At the r²SCAN level, monoclinic ThK2Ge2O6 (#12) shows a hole effective mass at 3 degrees from the crystallographic c direction of 0.57 m_0, an effective hole mass parallel to b of 0.92 m_0 and a hole effective mass m_h* at 3° from the (100) normal of 6.1 m_0.

According to r2SCAN with spin–orbit coupling, electrons in KAsF6 (R-3) has a peak relaxation-time-normalized power factor at room temperature of 3.8 ×10¹⁰ W/(m K² s), a peak relaxation-time-normalized power factor at 600 K of 10 ×10¹⁰ W/(m K² s) and a peak relaxation-time-normalized power factor at 900 K of 17 ×10¹⁰ W/(m K² s).

At the DD-RSH-CAM level, Se on Sb's site in orthorhombic Sb2Se3 (Pnma) (site 4c at 0.03 0.25 0.17) (remark: further charges may be stable) shows a transition level ε(+1/-1) measured from the VBM of 0.49 eV and a transition level ε(+1/-1) measured down from the CBM of 0.89 eV.

According to r²SCAN, orthorhombic Mg2BaO3 (#71) (without spin polarization) has a volume per atom of 13.2 Å3/atom.

According to r²SCAN, tetragonal InZnPd2 (#123) has a volume per atom of 15.7 Å3/atom.

At the r2SCAN+rVV10 level, orthorhombic InBa2TeS5 (#36) (remark: has imaginary modes) shows a wavenumber of the most imaginary phonon mode of -100 cm-1 and an upper limit of the phonon spectrum of 340 cm-1.

According to r²SCAN, Ta5As4 (I4/m) has a C11 of 216 GPa, a C12 of 121 GPa, a C13 of 81.6 GPa, a C33 of 237 GPa, a C44 of 101 GPa and a C66 of 86.3 GPa.

According to r²SCAN, orthorhombic Sc4NSe3 (#65) has an interband contribution to ε_2 at 0.5 eV of 33, an interband contribution to ε_2 at 0.75 eV of 28, an interband contribution to ε_2 at 1 eV of 18, an interband contribution to ε_2 at 1.25 eV of 11, an interband contribution to ε_2 at 1.5 eV of 11 and an interband contribution to ε_2 at 2 eV of 6.3.

At the TM level, NbMo3SSe7 (Pm) shows a near-Fermi-level density of states (DOS, window half-width ≈ 0.4 eV) of 0.314 states/eV per atom.

At the rVV10 level, rock-salt ZrN (#225) shows a bulk modulus K of 241 GPa. Experimentally, ZrN (Fm-3m) has a bulk modulus of 248 GPa.

According to r2SCAN+rVV10, trigonal Ni2LaBaSb2 (#164) has a plasma energy of 2.93 eV, a root-mean-square Fermi velocity of 4.92 ×10⁵ m/s, a ρ·λ of 29.3 ×10⁻¹⁶ Ω m², a lowest Drude plasma frequency of 0.48 eV, a max. plasma freq. of 3.57 eV and a ρ_0λ along the best axis of 19.8 ×10⁻¹⁶ Ω m².

At the r2SCAN+U level, Sr3Fe2O4Cl2 (I4/mmm) shows a maximum sphere-projected spin moment of 3.40 μ_B. In the lab, Sr3Fe2O4Cl2 (I4/mmm) shows an ordered moment of 2.82 μB (for Fe).

According to r2SCAN+rVV10 shifted to the HSE06 gap, monoclinic Cs4Sb2O5 (#8) has a long-wavelength limit of the optical refractive index n_∞ of 1.83, a high-frequency dielectric constant ε_∞ of 3.35, a n at 589 nm of 1.89, a birefringence in the long-wavelength limit of 0.056, an optical anisotropy Δn (589 nm) of 0.068 and an Abbe's number of 20.

According to LAK, tetragonal InMgBr2Cl (#123) has a calculated direct band gap of 3.293 eV.

According to r2SCAN+U, orthorhombic Fe2AlO5B (#55) has an electron effective mass along [001] of 1.2 m_0, an electron effective mass along a of 1.3 m_0 and an electron effective mass along the b axis of 3.2 m_0.

At the r2SCAN+rVV10 level, monoclinic In2LaBa2Sb4 (#12) shows a ħω_p (intraband, unscreened) of 2.13 eV, a lowest unscreened intraband plasma energy over electric-field directions of 1.24 eV, a position of the lowest plasmon resonance of 11.15 eV, a solar absorptance of an opaque sample of 60 %, a visible light transmittance of a 10 nm film of 32 % and an energy width ΔE of the hyperbolic window of 0.00 eV.

According to HSE06, Li2PbGeSe4 (Cm) has a calculated E_g of 2.36 eV.

At the r2SCAN+SOC level, orthorhombic Al4CuPdY2 (#38) shows an E_form of -0.69 eV per atom.

According to r²SCAN, YH2 deposited on AlGaN2(0001) has an interface energy per unit area of 0.16 J/m².

According to r2SCAN+U, rhombohedral HfCr2CaO6 (#146) has a Cr 3d orbital occupancy per atom of 4.1, a VBM-referenced center of mass of the occupied Cr 3d partial DOS of -2.19 eV, a Hf 5d orbital occupancy per atom of 1.7, a VBM-referenced center of mass of the occupied Hf 5d partial DOS of -4.11 eV, an O 2p orbital occupancy per atom of 5.1 and a VBM-referenced center of mass of the occupied O 2p partial DOS of -3.19 eV.

According to r²SCAN, PrC6N9 (Cmcm) has a mean net atomic charge of Pr from Bader analysis of 2.35 e, a mean net atomic charge of C from Bader analysis of 1.79 e and a mean net atomic charge of N from Bader analysis of -1.45 e.

According to r2SCAN+rVV10, Fd-3m TiW(100) [bcc (100)] on Cmce Ba5Sb4(001) has a shortest interatomic distance across the interface of 2.78 Å and an interfacial dipole energy of 1.86 eV.

At the HSE06 level, rhombohedral AlFe4VSi2 (#166) (remark: doubtful: it includes the strain energy of another functional's geometry) shows an E_form of -0.11 eV per atom.

According to r2SCAN+rVV10, cubic YPt3(100) on a tetragonal AgIn5Se8(001) substrate (remark: this method failed a lab check: work of separation) has a work of separation (WoS) of 1.65 J/m².